DFT results

Q: What does LDA give for Rb (Im-3m) (+0.8% biaxial strain in the (001) plane)?
A: The calculated band gap Eg is 0.0 eV.
When unstrained Rb (Im-3m) is measured, the band gap is 0 eV (a metal, no gap).

Task: estimate the PBEsol result for ScNi2Al3 (P-3m1, No. 164).
Answer: calculated band gap Eg 0.0 eV

Q: What does PBEsol give for LiPt3 (Pm-3m, No. 221) (on the lattice of LiAu3)?
A: The calculated band gap Eg is 0.0 eV.

Q: What does revTPSS give for Mg3Sb2As2P2 (Cmm2, No. 35) (+1% uniaxial strain along [010], other dimensions held)?
A: The calculated band gap Eg is 0.0 eV.

Q: What does LDA (VWN) give for HfTaC2 (P-6m2, No. 187)?
A: The calculated band gap Eg is 0.0 eV.

Task: estimate the PBE result for LaYbIn4 (P-6m2, No. 187).
Answer: calculated band gap Eg 0.0 eV

Q: What does SCAN give for MgAu (P4/nmm, No. 129) (on the lattice of TiAu)?
A: The calculated band gap Eg is 0.0 eV.

Task: estimate the an optimally tuned hybrid with spin-orbit coupling result for AgLuS2 (R-3m).
Answer: calculated band gap Eg 3.3 eV

Q: What does HSE06 give for Li3AgSe2 (Ibam, No. 72)?
A: The calculated band gap Eg is 3.2 eV.

Task: estimate the HSE06 result for CaGa2As2 (R-3m, No. 166).
Answer: calculated band gap Eg 0.4 eV

Q: What does HSE06 give for BaSi2B2O8 (P-3)?
A: The calculated band gap Eg is 7.1 eV.

Task: estimate the G0W0 with spin-orbit coupling result for ordered ZrSe1.5S0.5 (R-3m, No. 166).
Answer: calculated band gap Eg 0.9 eV

Task: estimate the HSE06 result for Rb2TlPb3F9 (P31m, No. 157).
Answer: calculated band gap Eg 5.3 eV

Q: What does HSE06@PBE give for the (001) surface of α-cristobalite SiO2 (P41212) (5.3 Å film)?
A: The calculated band gap Eg is 5.1 eV.
In experiments on bulk SiO2 (phase not stated), the band gap is 9.0 eV (300 K).

Task: estimate the LAK result for CuAu-ordered GaAlN2 (P-4m2) (+2.4% biaxial strain in the (001) plane).
Answer: calculated band gap Eg 3.5 eV

Q: What does r2SCAN+U give for K2NiO3 (Cmcm, No. 63)?
A: The calculated band gap Eg is 1.8 eV.

Q: What does GW (G0W0 from r2SCAN) give for Zr2HS3Br3 (Cm)?
A: The calculated band gap Eg is 3.7 eV.

Task: estimate the RPBE+D3 result for zinc-blende indium(III) phosphide (F-43m, No. 216).
Answer: calculated band gap Eg 0.6 eV
Measurements on it find a band gap of 1.35 eV (300 K).

Q: What does GLLB-SC give for zinc-blende Si0.5Ge0.5 (F-43m, No. 216) (+1% biaxial strain in the (001) plane, other dimensions held)?
A: The calculated band gap Eg is 0.8 eV.
Experiment gives Si0.5Ge0.5 (alloy, amorphous) an optical gap of 1.45 eV (film, hydrogenated a-Si,Ge:H, about 50 at.% Ge, glow discharge, Tauc plot).

Q: What does HSE06 give for AlBP2 (P3m1)?
A: The calculated band gap Eg is 1.1 eV.

Task: estimate the HSE06 result for Ag2CdO4 (P2/c, No. 13).
Answer: calculated band gap Eg 1.3 eV

Q: What does HSE06@PBE give for magnesite (magnesium carbonate) (R-3c, No. 167)?
A: The calculated band gap Eg is 7.2 eV.

Task: estimate the PBE result for In2GaAl3N6 (Cm, No. 8) (-2.4% biaxial strain in the (001) plane).
Answer: calculated band gap Eg 1.5 eV

Task: estimate the r2SCAN result for zinc-blende gallium(III) arsenide (at 6 GPa).
Answer: calculated band gap Eg 1.5 eV
In experiments on GaAs (cubic, F-43m) at ambient pressure, the band gap is 1.4 eV (298 K).